{"formula": "orthorhombic LaRu2C2", "sg": "#70", "xc": "r2SCAN meta-GGA", "unscreened plasma energy of free electrons [eV]": 3.46, "least unscreened plasma energy over polarisations [eV]": 2.61, "lowest plasmon [eV]": 12.00, "sunlight absorbed by an opaque piece [%]": 51, "daylight through a 10 nm film [%]": 22, "width of hyperbolic range [eV]": 0.00}
{"formula": "monoclinic Tl5PaSe5", "sg": "#12", "xc": "r2SCAN+rVV10", "electrons per atom (filled shells, Tl 6s)": 1.8, "band centre from the valence band top (filled shells, Tl 6s) [eV]": -4.57, "electrons per atom (filled shells, Tl 6p)": 1.0, "electrons per atom (filled shells, Pa 6d)": 2.7, "electrons per atom (filled shells, Pa 5f)": 1.7, "band centre from the valence band top (filled shells, Pa 5f) [eV]": -1.10}
{"formula": "amorphous Hf1O1.71N0.19 on monolayer WSe2", "xc": "r2SCAN with hybrid band edges", "remark": "a learned potential made the glass; this method failed its lab check", "electron barrier [eV]": 1.568, "hole barrier [eV]": 1.964}
{"formula": "WTlOCl4", "sg": "C2/m", "xc": "mBEEF", "remark": "doubtful: it includes the strain energy of another functional's geometry", "energy of formation [eV per atom]": -1.26}
{"formula": "Ga3AlP2As2", "sg": "R3m", "xc": "r2SCAN meta-GGA", "lowest optical phonon at the zone centre (negative if imaginary) [cm⁻¹]": 58.35, "mean electronic relative permittivity": 9.615, "long-wavelength refractive index (mean over directions)": 3.101}
{"formula": "tetragonal Ba2Cu2CoO2S2", "sg": "#139", "xc": "r2SCAN meta-GGA", "remark": "In frozen waves, with the same functional and other k-points, the mode nearest to the one at 293 cm⁻¹ lies at 311, so that frequency is doubtful", "highest mode slope [cm-1/GPa]": 9.4, "highest mode Gruneisen parameter": 1.66, "least Gruneisen parameter of modes from 50 cm-1": 0.69, "bulk modulus [GPa]": 83}
{"formula": "RbIn5S8", "sg": "C2/m", "case": "Ba on Rb's site", "xc": "HSE06 hybrid DFT", "transition level above valence band (+1/0) [eV]": 2.33, "transition level below conduction band (+1/0) [eV]": 0.00}
{"formula": "cubic LiTaPtCd", "sg": "#216", "xc": "DFT (PBEsol)", "computed band gap [eV]": 1.00}
{"formula": "orthorhombic Hf2CrN3", "sg": "#71", "xc": "r2SCAN-L", "net moment [μB per atom]": 0.41}
{"formula": "zircon TbVO4", "xc": "rev-vdW-DF2", "elastic constant C33 [GPa]": 309, "elastic constant C44 [GPa]": 45.6, "elastic constant C66 [GPa]": 16.0, "experimental value": "C66 = 13.1 GPa"}
{"formula": "InAs/In0.5625Ga0.4375As0.5625Sb0.4375 interface, strained to InAs (110)", "xc": "HSE06 with spin–orbit coupling", "electron barrier from the first layer into the second [eV]": 0.305, "hole barrier from the first layer into the second [eV]": -0.339, "computed first layer's gap [eV]": 0.300, "computed second layer's gap [eV]": 0.265}
{"formula": "monoclinic ScTaO4", "sg": "#14", "xc": "r2SCAN meta-GGA", "static permittivity": 64.4}
{"formula": "trigonal Mg6Rh2Ag", "sg": "#164", "xc": "r2SCAN meta-GGA", "states at the Fermi level per eV per atom of its element (Rh 4d)": 0.69, "states at the Fermi level per eV per atom of its element (Ag 4d)": 0.050}
{"formula": "monoclinic Ba2Sc3Sn4", "sg": "#14", "xc": "r2SCAN meta-GGA", "electrons per atom (filled shells, Ba 5p)": 6.0, "band centre from the Fermi level (filled shells, Ba 5p) [eV]": -13.68, "electrons per atom (filled shells, Sc 3d)": 1.7, "band centre from the Fermi level (filled shells, Sc 3d) [eV]": -1.45, "electrons per atom (filled shells, Sn 5s)": 1.5, "band centre from the Fermi level (filled shells, Sn 5s) [eV]": -7.25}
{"formula": "tetragonal InGa2AlP4", "sg": "#82", "case": "point defect V_{Al}^0, 40-atom cell, from the pure elements", "xc": "r2SCAN meta-GGA", "defect formation energy [eV]": 5.35}
{"formula": "tetragonal Y3Pt12Zn", "sg": "#123", "xc": "r2SCAN meta-GGA", "wavelength (dip in reflectance) [nm]": 720, "reflectance (dip in reflectance) [%]": 47}